BaCaMgTe3 (space group Cmcm) was studied in r2SCAN + spin-orbit coupling, where its undoped conductivity over relaxation time (a, 900 K) equals 0.00022 ×10¹⁸ per Ω m s, its undoped conductivity over relaxation time (b, 900 K) equals 0.00013 ×10¹⁸ per Ω m s and its undoped conductivity over relaxation time (c, 900 K) equals 0.00013 ×10¹⁸ per Ω m s.

Within r2SCAN+U, the (100) surface of ILaO4W (space group Pc) (on: cation) is found to have an adsorption energy of CO on a metal or metalloid ion of -0.36 eV, an adsorption energy of H2O on a metal or metalloid ion of -1.04 eV and an adsorption energy of CO on a metal or metalloid ion less that of H2O of 0.68 eV.

The point defect N_O in CaGeO3 (space group P-1) (Wyckoff 2i, at 0.2 0.98 0.38 in direct coordinates) was studied in r2SCAN with HSE06 band edges (remark: further charges may be stable), where its transition level above valence band (0/-1) equals 2.35 eV and its transition level below conduction band (0/-1) equals 2.87 eV.

CoPt3 (space group P63/mmc) was studied in r2SCAN meta-GGA, where its states at Fermi level with spin-orbit coupling equals 1.10 per eV per atom and its cohesive energy with spin-orbit coupling equals 5.06 eV/atom.

Within r2SCAN meta-GGA, Al9Ir4Sc11 (space group Cmmm) is found to have an energy of formation of -0.73 eV per atom.

Within r2SCAN+rVV10, a BiSe2 (100)/GaSb (110) junction is found to have a shortest distance across of 2.41 Å.

HfMnRu2 (space group Fm-3m) was studied in r2SCAN meta-GGA, where its unscreened plasma energy of free electrons equals 3.48 eV, its lowest plasmon equals 14.33 eV, its sunlight absorbed by an opaque piece equals 40 %, its daylight through a 10 nm film equals 22 % and its mean interband ε2 from 800 to 2500 nm equals 54.

Experimentally, CuMnO2 (P-1) has a = 5.575, b = 2.88, c = 5.893 Å (triclinic distorted delafossite, C-1 setting, 2 K, neutron powder diffraction, on the paper's own axes). Experimentally, CuMnO2 (crednerite, C2/m) has a density of 5.3 g/cm³. Within r2SCAN meta-GGA, CuMnO2 (space group P-1) is found to have a lattice constant a of 2.878 Å, a lattice constant b of 3.130 Å, a lattice constant c of 5.886 Å, a density of 5.446 g/cm³, a mean distance to the nearest neighbour of 1.855 Å and a shortest distance from Mn to its first shell of neighbours of 1.924 Å.

Within TASK, BaClLuO2 (space group P4mm) (remark: doubtful) is found to have a hole mass (harmonic mean over directions) of 2.026 m_e.

Within r2SCAN meta-GGA, BiNb5 (space group Cmmm) is found to have an elastic constant (C11) of 236 GPa, an elastic constant (C12) of 132 GPa, an elastic constant (C13) of 121 GPa, an elastic constant (C22) of 249 GPa, an elastic constant (C23) of 126 GPa and an elastic constant (C33) of 243 GPa.

Na2O10Te2U (space group C2/m) was studied in r2SCAN+rVV10, where its Young's modulus equals 101 GPa.

The (001) surface of Ti4CrN5 (space group I4/mmm) (10.4 Å film) was studied in PBEsol+DMFT (remark: not the ground state), where its largest lasting moment of a d shell in the paramagnet equals 2.282 μB and its largest instantaneous moment of a d shell equals 2.728 μB.

the TaS2–ML ZrS2 interface was studied in r2SCAN+rVV10, where its unrelaxed work of separation equals 0.260 J/m², its spacing equals 3.26 Å, its work function of the contact equals 6.12 eV and its change of vacuum level on adding the sheet equals -0.0414 eV.

As measured, Co2SiO4 (olivine, Pnma) has an ordered moment of 3.3 μB (for Co, neutron diffraction). Within HSE06 hybrid DFT, Co2SiO4 (space group Imma) is found to have a largest atomic moment of 2.63 μB, a magnetisation of 0.00 T and a lead of parallel spins over the best other order of -23 meV per magnetic atom.

Ir4MgTi3 (space group R-3m) was studied in r2SCAN meta-GGA, where its magnetisation equals 0.17 T and its spin polarisation at Fermi level equals 66 %.

The point defect H_i in BiSb3Te6 (space group R-3m) was studied in DD-RSH-CAM (remark: further charges may be stable), where its transition level above valence band (+1/-1) equals 0.30 eV and its transition level below conduction band (+1/-1) equals 0.08 eV.

Within r2SCAN+rVV10 with HSE06 band edges, the point defect Li_Sr in In2Se4Sr (space group Fddd) (Wyckoff site 16f, x = 0.12, y = 0.37, z = 0.12, optimal growth conditions for forming this defect) (remark: further charges may be stable) is found to have a formation energy with Fermi level at valence band top (charge 0) of 1.54 eV and a formation energy with Fermi level at valence band top (charge -1) of 2.06 eV.

Within r2SCAN meta-GGA, Sc3Zn2In4 (space group C2/m) (remark: metallic, and in good metals electrons carry most of the heat) is found to have a bulk over shear modulus of 1.60, a longitudinal sound speed of 4.66 km/s, a transverse sound speed of 2.72 km/s, a mean sound speed of 3.02 km/s, a Debye temperature of 327 K and a minimum lattice thermal conductivity of 0.74 W/(m K).

Within r2SCAN meta-GGA, GeMgN2 (space group I-42d) is found to have a bulk modulus of 164 GPa.

Within r2SCAN meta-GGA, B2BaC2 (space group I4/mcm) is found to have a vibrational free energy (50 K) of 105 meV/atom, a vibrational free energy (100 K) of 104 meV/atom, a vibrational free energy (200 K) of 96 meV/atom, a vibrational free energy (298 K) of 83 meV/atom, a vibrational free energy (600 K) of 16 meV/atom and a vibrational free energy (1000 K) of -122 meV/atom.

Within r2SCAN+rVV10 shifted to the HSE06 gap, AsP3 (space group R3m) is found to have a refractive index at 589 nm (across c) of 3.68 and a refractive index at 589 nm (along c) of 2.99.

Within r2SCAN meta-GGA, ordered Li2Sr0.5Ca0.5SiO4 (space group Pbcm) is found to have a rms displacement at 298 K (O, a) of 0.079 Å, a rms displacement at 298 K (O, b) of 0.083 Å and a rms displacement at 298 K (O, c) of 0.084 Å.

Within r2SCAN meta-GGA, BaGa4Sb2O12 (space group I4/m) is found to have an energy above hull of 0.0 meV/atom, a cohesive energy of 4.86 eV/atom, a density of 6.17 g/cm³ and a formation energy with spin-orbit coupling of -2.088 eV/atom.

AlGaSe3 (space group Cc) was studied in DFT (PBEsol), where its mean electronic relative permittivity equals 5.800 and its long-wavelength refractive index (mean over directions) equals 2.408.

Within DFT (PBEsol), ordered CoSn1.5Si0.5 (space group Pn-3m) is found to have a volume of 17.5 Å³ per atom.

Within r2SCAN + spin-orbit coupling, C11H18N4O5SZn (space group P-1) is found to have a valence spin splitting of 0.00 meV, a valence spin splitting coefficient α of 0.00 eV Å, a conduction spin splitting of 0.00 meV and a conduction spin splitting coefficient α of 0.00 eV Å.

The point defect Cr_Te in GeO6Te2 (space group P21/c) was studied in DD-RSH-CAM, where its transition level above valence band (-1/-2) equals 5.12 eV and its transition level below conduction band (-1/-2) equals 1.70 eV.

The point defect S_O (site 2 of 4) in CuGa2InO4 (space group P-1) (1/16 substitution) was studied in r2SCAN meta-GGA, where its substitution energy equals 2.25 eV.

CaCoMnSi2 (space group I-4m2) was studied in r2SCAN meta-GGA, where its quadrupole coupling size (Mn) equals 6.92 MHz, its highest NQR line (Mn) equals 2.08 MHz, its field gradient Vzz (Co) equals -1.99 ×10²¹ V/m², its field gradient's asymmetry (Co) equals 0.00, its quadrupole coupling size (Co) equals 20.2 MHz and its highest NQR line (Co) equals 4.33 MHz.

B2BiO6Sc (space group R-3) was studied in r2SCAN meta-GGA, where its highest phonon frequency equals 1354 cm-1, its highest longitudinal phonon frequency at gamma equals 1354 cm-1, its mean phonon frequency equals 497 cm-1, its Debye temperature of the mean phonon frequency equals 953 K, its widest phonon gap equals 262 cm-1 and its zero point energy equals 92.4 meV/atom.

The point defect F_O in Ba4O10Sn3 (space group I4/mmm) (Wyckoff position 4e (0, 0, 0.21), at the chemical potential limit most favorable to the defect) was studied in r2SCAN with HSE06 band edges, where its formation energy with Fermi level at valence band top (charge +1) equals -2.28 eV.

CoGa2Se4 (space group I-4) was studied in r2SCAN meta-GGA, where its rms displacement along one axis at 298 K (Co) equals 0.101 Å, its rms displacement along one axis at 298 K (Ga) equals 0.101 Å and its rms displacement along one axis at 298 K (Se) equals 0.099 Å.